DFT results

compound & space group & case & method & remark & result & expt. \\
\hline
6H-Ba4Ta2O9 & P6_3/m & point defect Bi_Ta, 1 in 4 & GGA-PBEsol & - & calculated largest energy gap near the Fermi level 2.514 eV; calculated energy separation between the highest filled and lowest empty states 2.514 eV & - \\
Rb3H2(BH4) & Cmc2_1 & - & r²SCAN & - & mean atomic volume 20 Å³ per atom & - \\
ScSn & Cmcm & - & r²SCAN & - & rms electron velocity at the Fermi level 4.60 10⁵ m/s; plasma frequency along the a axis 2.52 eV; Drude plasma frequency for E ∥ b 2.93 eV; intraband plasma frequency for c-axis polarisation 5.09 eV & - \\
delta-GaSe & P63mc & - & r2SCAN+rVV10 & - & calculated dE_g^dir/d ln V 1.09 eV; inverse volume compressibility 26.6 GPa & GaSe (P-6m2): bulk modulus = 35.5 GPa (synchrotron X-ray diffraction in a diamond anvil cell) \\
Na3Y2ScS6 & C2/m & - & r²SCAN & - & V_zz(Y) 1.79 ×10²¹ V/m²; EFG asymmetry parameter η at the Y site 0.08; V_zz(Sc) -0.184 ×10²¹ V/m²; EFG asymmetry parameter η at the Sc site 0.66; Sc quadrupolar coupling magnitude 0.977 MHz; highest ν_NQR(Sc) 0.200 MHz & - \\
HfGeO4 & I41/a & - & r²SCAN & - & mean atomic volume 10 Å³ per atom & volume = 10.34 Å³/atom (diffraction) \\
zinc-blende GaSb & F-43m & Ga on Sb's site next to interstitial H & HSE & shallow levels aren't counted & equilibrium charge state over the whole gap -1 e & - \\
SnTaNbO6 & Cm & - & revTPSS & doubtful: it includes the strain energy of another functional's geometry & formation energy -2.3 eV atom⁻¹ & - \\
SrBi2HfO6 & R3 & at 9 GPa & HSE & - & lowest optical phonon frequency at Γ (imaginary shown as negative) 89.87 cm-1 & - \\
Hf2AlN & P6_3/mmc & on the lattice of Ti2AlN & GGA-PBEsol & - & density of states N(E) averaged over approximately E_F ± 0.2 eV 0.322 states/eV per atom & - \\
Ga2In5As2Sb5 & R3m & - & PET-OMat-S (machine-learned potential) & - & B_0 41 GPa & - \\
RbAgH2 & I-42d & - & r²SCAN & - & E above hull 15 meV atom⁻¹; cohesion energy 2.19 eV atom⁻¹; theoretical density 4.64 g/cm³ & - \\
BaAl(BO3)F2 & P-62c & - & r²SCAN & - & refractive index for light polarized perpendicular to the c axis 1.647; refractive index n_c (E ∥ c) 1.608 & - \\
Ba3AcInS6 & R-3c & - & r2SCAN+rVV10 & - & V_zz(Ba) 4.73 ×10²¹ V/m²; EFG asymmetry parameter η at the Ba site 0.88; Ba quadrupolar coupling magnitude 27.0 MHz; highest ν_NQR(Ba) 15.2 MHz; V_zz(In) -1.72 ×10²¹ V/m²; EFG asymmetry parameter η at the In site 0.00 & - \\
Hf2NiGeSi & C2/m & - & r²SCAN & - & resistivity–mean free path product along the worst axis 23.5 ×10⁻¹⁶ Ω m² & - \\
Tm(SeO3)Cl & Pnma & at 300 K & r²SCAN & - & phonon thermal conductivity 2.5 W/(m K); lattice thermal conductivity κ_pure of isotopically pure material 2.5 W/(m K); lattice thermal conductivity of a polycrystal with 100 nm grains 1.9 W/(m K); lattice heat diffusivity 1.3 mm²/s; ρc_v 1.87 MJ/(m³ K); C_v-weighted anharmonic phonon linewidth as % of frequency 2.5 & - \\
Lu on AlSb (110) & - & - & r²SCAN & - & specific interfacial energy -1.40 J/m^2 & - \\
MnV(PO4)2F2 & P-1 & - & r2SCAN+U & - & d ln M/d ln V 0.09; inverse volume compressibility 55.4 GPa & - \\
BaMn3(P2O7)2 & P2_1/c & at 300 K & r2SCAN+U & - & phonon thermal conductivity 2.2 W/(m K); lattice thermal conductivity κ_pure of isotopically pure material 2.2 W/(m K); lattice thermal conductivity of a polycrystal with 100 nm grains 1.7 W/(m K); lattice heat diffusivity 0.99 mm²/s; ρc_v 2.19 MJ/(m³ K); C_v-weighted anharmonic phonon linewidth as % of frequency 2.2 & - \\
alpha-Zn3(PO4)2 & - & temperature: 300 & HSE & - & lattice thermal conductivity (LTC) along the highest-LTC direction, HSE06-BTE, 300 K 3.99 W/(m K); mean phonon thermal conductivity κ_ph at room temperature for isotopically pure material (Boltzmann transport, HSE06) 3.33 W/(m K); relative contribution of four-phonon processes to the scattering of heat-carrying modes at room temperature, from the Boltzmann transport equation with HSE06 26.7 %; phonon mean free path at which the normalized cumulative κ_L reaches 0.5 (BTE with HSE06, T = 300 K) 38.5 nm; aa component of the lattice thermal conductivity tensor at room temperature (phonon Boltzmann equation, DFT-HSE06) 3.95 W/(m K); κ_L along b at room temperature (BTE, HSE06) 3.35 W/(m K) & - \\
Sc2Re3Al & P6_3/mmc & - & r²SCAN & - & optical reflectivity R at 450 nm 56 %; optical reflectivity R at 550 nm 59 %; optical reflectivity R at 633 nm 56 %; optical reflectivity R at 650 nm 56 % & - \\
Y2MgAg4Al3 & P-4m2 & - & r²SCAN & - & volume-specific absorption cross-section σ_abs/V of a small sphere in H₂O (400–700 nm) 29 μm²/μm³; volume-specific absorption cross-section σ_abs/V of a small sphere in H₂O (700–1350 nm) 4.1 μm²/μm³ & - \\
DyTmCu2O4 & P-3m1 & - & r²SCAN & - & m_e* 0.77 m_0 & - \\
GdHCl & R-3m & - & r2SCAN+rVV10 & - & net spin moment 0.0 μ_B/atom & - \\